Simulation summary

| Compound | Space group | Case | Functional | Remark | Result | lab value |
|---|---|---|---|---|---|---|
| AsPtY | P-6m2 | - | vdW-DF2 | - | energy of formation -1.1 eV per atom | - |
| Al3Fe4 | - | (001)-oriented film, t_film ≈ 10 Å, surface ∥ parent {100}_cubic | PBEsol | - | net moment 1.1 μB per atom | - |
| Au2BaP | I-4m2 | - | r2SCAN+rVV10 | - | states at the Fermi level 0.42 per eV per atom | - |
| Ag2Al2SSe2Te | C2 | - | PET-OMAD-S (machine-learned potential) | - | bulk modulus 57 GPa | - |
| MgPd2Zn2Ga2 | R-3m | - | r2SCAN | - | colour CIELAB (L*) 84; colour CIELAB (a*) -1; colour CIELAB (b*) 4; colour CIELAB (C*) 4 | - |
| CoMg14O16V | Pmmm | for T = 300 K | r2SCAN+U | - | frequency below which heat is carried (50%) 93 cm-1; frequency below which heat is carried (90%) 314 cm-1 | - |
| SrS | Pm-3m | electrons | r2SCAN+SOC | - | Seebeck coefficient at 900 K (doping 1e+18 per cm³) -642 μV/K; Seebeck coefficient at 900 K (doping 1e+19 per cm³) -445 μV/K; Seebeck coefficient at 900 K (doping 1e+20 per cm³) -257 μV/K; Seebeck coefficient at 900 K (doping 1e+21 per cm³) -114 μV/K | - |
| Co6InSc12 | Im-3 | - | r2SCAN | - | states at the Fermi level 0.67 per eV per atom | - |
| orthorhombic GeSe | - | - | BEEF-vdW | - | computed band gap 1.1 eV | band gap 1.2 eV (optical) |
| ZrSnSe4 | Cmc21 | sheet, 1 layer | rVV10 | - | surface electron affinity 4.3 eV | - |
| BaYAgTe3 | Cmcm | holes | r2SCAN+SOC | The undoped crystal's own electrons and holes change the coefficient by 10 μV/K or more up to 10¹⁸ per cm³ at 900 K, and the second set's often at heavier doping and lower temperature too. Those values hang on the gap, and on giving electrons and holes the same relaxation time. r2SCAN usually makes a gap too narrow. HSE06 gives these bands a gap of 1.09 eV | Seebeck coefficient at 900 K (doping 1e+18 per cm³) 466 μV/K; Seebeck coefficient at 900 K (doping 1e+19 per cm³) 376 μV/K; Seebeck coefficient at 900 K (doping 1e+20 per cm³) 201 μV/K; Seebeck coefficient at 900 K (doping 1e+21 per cm³) 65 μV/K | - |
| AmBa2O6Te | R-3 | - | r2SCAN | - | site moments (Am) 5.33 μB | - |
| UPtGa | P-62m | - | r2SCAN | - | rms displacement at 298 K (U, c) 0.072 Å; rms displacement at 298 K (U, perpendicular to c) 0.076 Å; rms displacement at 298 K (Pt, c) 0.073 Å; rms displacement at 298 K (Pt, perpendicular to c) 0.083 Å; rms displacement at 298 K (Ga, c) 0.079 Å; rms displacement at 298 K (Ga, perpendicular to c) 0.084 Å | - |
| La8PtGa2 | C2/m | - | r2SCAN | - | interband ε2 (0.5 eV) 94; interband ε2 (0.75 eV) 61; interband ε2 (1 eV) 45; interband ε2 (1.25 eV) 40; interband ε2 (1.5 eV) 33; interband ε2 (2 eV) 24 | - |
| AgF2O | C2 | - | r2SCAN+rVV10 | - | mean phonon frequency (Ag) 141 cm-1; mean phonon frequency (O) 347 cm-1; mean phonon frequency (F) 271 cm-1 | - |
| Ba2MgO6Ta | Fm-3m | - | r2SCAN | - | Curie temperature 133 K; mean field temperature 175 K; Curie Weiss temperature 175 K; magnon bandwidth 879 meV | - |
| ordered BiTe0.5S2.5 | Cmcm | - | r2SCAN+SOC | The undoped crystal's own electrons and holes change the coefficient by 10 μV/K or more up to 10¹⁹ per cm³ at 600 K and up to 10²⁰ at 900 K, and the second set's often at heavier doping and lower temperature too. Those values, of which some even have their sign reversed, hang on the gap, and on giving electrons and holes the same relaxation time. r2SCAN usually makes a gap too narrow. HSE06 gives these bands a gap of 0.59 eV | undoped conductivity over relaxation time (a, 300 K) 0.012 ×10¹⁸ per Ω m s; undoped conductivity over relaxation time (a, 600 K) 1.3 ×10¹⁸ per Ω m s; undoped conductivity over relaxation time (a, 900 K) 7.6 ×10¹⁸ per Ω m s; undoped conductivity over relaxation time (b, 300 K) 0.00039 ×10¹⁸ per Ω m s; undoped conductivity over relaxation time (b, 600 K) 0.038 ×10¹⁸ per Ω m s; undoped conductivity over relaxation time (b, 900 K) 0.20 ×10¹⁸ per Ω m s | - |
| a-Al2O3–crystalline Ta3ScC4 interface, with 2 O/nm² at the interface | - | - | r2SCAN | a learned potential made the glass | work function of the parted electrode 5.385 eV; unrelaxed work of separation 2.747 J/m² | - |
| Br5Pb2Tl | I4/mcm | - | r2SCAN+rVV10 | - | computed band gap 3.3 eV | - |
| As3Mn2 | C2/m | - | r2SCAN+SOC | - | spin magnetisation 0.78 T | - |
| TiF2 | R3m | - | r2SCAN+D3(BJ) | - | lowest optical phonon at the zone centre (negative if imaginary) 314.7 cm⁻¹ | - |
| NaBa5Pd2 | Immm | - | r2SCAN | - | states at the Fermi level 0.72 per eV per atom | - |
| C2GaSiTi4 | P-6m2 | - | r2SCAN | - | shear modulus 125 GPa; Young's modulus 298 GPa; Poisson ratio 0.19; density 4.92 g/cm³; hydrostatic bulk modulus 162 GPa; universal anisotropy index 0.01 | - |
| GaRhV2(100) slab | I4/mmm | slab thickness = 8.2 Å | PBEsol | - | surface energy 2.4 J/m² | - |